Within GGA-PBEsol, orthorhombic Na2ZnBr4 in #65 ((001) in-plane biaxial strain of -1%) is found to have an atomic volume of 27.4 Å³ per atom. When unstrained Na2ZnBr4 (Pnma) is measured, the volume is 29.81 Å³/atom (diffraction).
Within r²SCAN, monoclinic La3Zn4Ge2 in #12 is found to have an atomic volume of 23.2 Å³ per atom.
Within HSEsol, tetragonal Ga4SnSb2Te in #121 is found to have an atomic volume of 28.5 Å³ per atom.
cubic K2YO6Br in #225 was studied in GGA-PBEsol, where its atomic volume equals 12.9 Å³ per atom.
Cs2RbInI4 in P2/m was studied in r2SCAN+rVV10, where its atomic volume equals 50.4 Å³ per atom.
Hf2CuSn in P4/mmm was studied in GGA-PBEsol, where its atomic volume equals 18.6 Å³ per atom.
γ-tellurium dioxide was studied in N12, where its atomic volume equals 15.8 Å³ per atom. When it is measured, the volume is 15.23 Å³/atom (diffraction).
Within r²SCAN, orthorhombic Mn2CoAl2B2 in #65 is found to have an atomic volume of 10.1 Å³ per atom.
Within PBEsol+D3(BJ), MgK2ZnF6 in Fm-3m is found to have an atomic volume of 12.7 Å³ per atom.
monoclinic MgZn2InGaO6 in #6 was studied in r²SCAN, where its atomic volume equals 11.9 Å³ per atom.
orthorhombic AgSnSb in #46 was studied in r²SCAN, where its atomic volume equals 24.1 Å³ per atom.
Within TPSS, tetragonal ordered Ga0.6Al0.4As in #119 is found to have an atomic volume of 23.3 Å³ per atom.
Zr3Rh2Ga4 in P-6 (at 16 GPa) was studied in r²SCAN, where its atomic volume equals 15.7 Å³ per atom.
Within HSE, rhombohedral PbMgO3 in #148 is found to have an atomic volume of 12.1 Å³ per atom.
Within r2SCAN+U, monoclinic Cu3Mn2SbO6 in #12 is found to have an atomic volume of 12.9 Å³ per atom.
Within GGA-PBEsol, orthorhombic LaCoSi3 in #42 is found to have an atomic volume of 16.4 Å³ per atom.
rhombohedral TaIrNiAl in #160 was studied in GGA-PBEsol, where its atomic volume equals 14.2 Å³ per atom.
Within r²SCAN, BaOs2P2 in I4/mmm is found to have an atomic volume of 20.2 Å³ per atom.
Within HSE06+D3, hexagonal indium monosulfide in #194 is found to have an atomic volume of 25.4 Å³ per atom. Experimentally, InS (Pnnm) has a volume of 23.29 Å³/atom (diffraction).
wurtzite CdSe in P63mc (+2% biaxial strain in the (10-10) plane) was studied in TPSS, where its atomic volume equals 30.3 Å³ per atom. In the lab, unstrained CdSe (P63mc) shows a volume of 28.05 Å³/atom (diffraction).
Within HSE, triclinic SrAgAuSiTe3Se in #1 is found to have an atomic volume of 31.1 Å³ per atom.
Within r²SCAN, orthorhombic Ca2Co3Rh2B4 in #69 is found to have an atomic volume of 12.0 Å³ per atom.
Within r2SCAN+rVV10, cubic ZnIr2Te4 in #227 is found to have an atomic volume of 25.0 Å³ per atom.
Within MACE-MPA-0 (machine-learned potential), orthorhombic Zr2CoSi2 in #71 is found to have an atomic volume of 16.1 Å³ per atom.